rhombohedral WSTe [R3m, no. 160], two-dimensional (2D) nanosheet, 3 layers thick | PBE+D3(BJ) | cleaving energy: 0.86 J/m^2
zinc-blende boron phosphide, +1.5% [111] uniaxial strain, lateral dimensions fixed | HSE06@PBE | computed E_g (direct): 4.072 eV [measured: BP (F-43m): smallest direct gap = 4.25 eV (film, photo- and electroreflectance)]
TaOCl2 [C2/m] | r²SCAN | ε_∞: 4.63
rhombohedral MnScO₃ [R3, no. 146] | r2SCAN+U | largest site-resolved magnetic moment: 4.02 Bohr magnetons | μ_0M: 0.85 T | magnetic energy difference ΔE = E_other − E_FM (lowest-energy other order): 21 meV per magnetic atom [measured: MnScO3 (hexagonal YMnO3 type, P63cm): ordered moment = 4 μB (for Mn, approximate, neutron diffraction)]
ScPt2 [Fd-3m] | r²SCAN | magnetic moment: 0.00 μB/atom
matlockite-type SrFCl [P4/nmm, no. 129] | PBEsol | lattice constant a: 4.085 Å | unit cell dimension c: 6.909 Å | calculated density: 4.093 g cm⁻³ | avg. NN distance r_NN: 2.666 Å [measured: a = 4.126, c = 6.958 Å]
orthorhombic Na₂NbPdAs₂ [Pccm, no. 49] | r²SCAN | magnetic moment: 0.00 μB/atom
trigonal Ga₄Al₂N₃P₃ [P3m1, no. 156] | SevenNet-l3i5 (machine-learned potential) | average volume per atom: 15.8 Å³/atom
orthorhombic Ba₃CdSn₄O₁₂ [Pmm2, no. 25], at the lattice parameters of Ba₃SrSn₄O₁₂ | TASK | computed E_g (direct): 2.369 eV
tetragonal Cs₃KLi₂Ga₂F₁₂ [P-4m2, no. 115] | r²SCAN | enthalpy of formation: -3.05 eV/atom
trigonal GaAl₂As₃ [P3m1, no. 156] | r²SCAN | average volume per atom: 22.9 Å³/atom
cubic cesium hexafluorogermanate (Cs₂GeF₆) [Fm-3m, no. 225] | HSE06 | computed E_g (direct): 8.62 eV | calculated density: 3.95 g cm⁻³ [measured: density = 4.1 g/cm³ (I1_1)]